Simulation summary

Crystal	Method	Mean linear thermal expansion coefficient at 300 K [10⁻⁶/K]	Mean Grüneisen parameter at 300 K	Heat capacity at constant pressure at 300 K [J/(mol K)]	Entropy at 298.15 K [J/(mol K)]	measured
MgO (magnesium oxide)	DFT (PBEsol)	10.73	1.571	37.68	27.38	linear thermal expansion coefficient = 13.5 10⁻⁶/K (approximate), Grüneisen parameter = 1.55 (periclase, single crystal, 298 K), heat capacity = 37.2 J/(mol K) (300 K), standard entropy = 27 J/(mol K) (cubic)